Computed values

crystal, symmetry, case, method, result, experimental value
ThTe2I2, No. 12, -, r2SCAN+rVV10, me* 0.43 m₀, -
FeAg, No. 123, -, DFT-PBEsol, density 9.574 g/cm3; avg. NN distance rNN 2.667 Å; average distance between Ag and its 12 nearest neighbours 2.720 Å; average distance between Fe and its 12 nearest neighbours 2.720 Å, -
YbNiAl, No. 189, -, DFT-r2SCAN, calculated energy gap 0.00 eV, -
Ba2GeTcO6, No. 65, -, r2SCAN+rVV10, density 7.21 g/cm3; decomposition energy ΔEd (compound minus competing phases) 70 meV/atom; cohesion energy 5.67 eV per atom, -
AcSbS, P4/nmm, -, DFT-r2SCAN, E_form -1.85 eV per atom, -
Hf2ZrC3, P-3m1, "(10-10) surface, 11.4 Å film", DFT-PBE, work function φ 3.84 eV, -
NaMnF4, No. 2, -, DFT-PBE, "largest atomic magnetic moment 3.18 μ_B; net magnetization 0.54 T; lowest energy among non-FM spin configurations, referenced to FM 9 meV per magnetic atom", "NaMnF4 (P21/c): ordered moment 3.52 μB (for Mn, at a low temperature, by neutron diffraction, on a powder)"
EuZr4S5, No. 187, -, DFT-r2SCAN, density 5.95 g/cm3; decomposition energy ΔEd (compound minus competing phases) 89 meV/atom; cohesion energy 5.86 eV per atom; electronic density of states at the Fermi level N(EF) 0.17 per eV per atom, -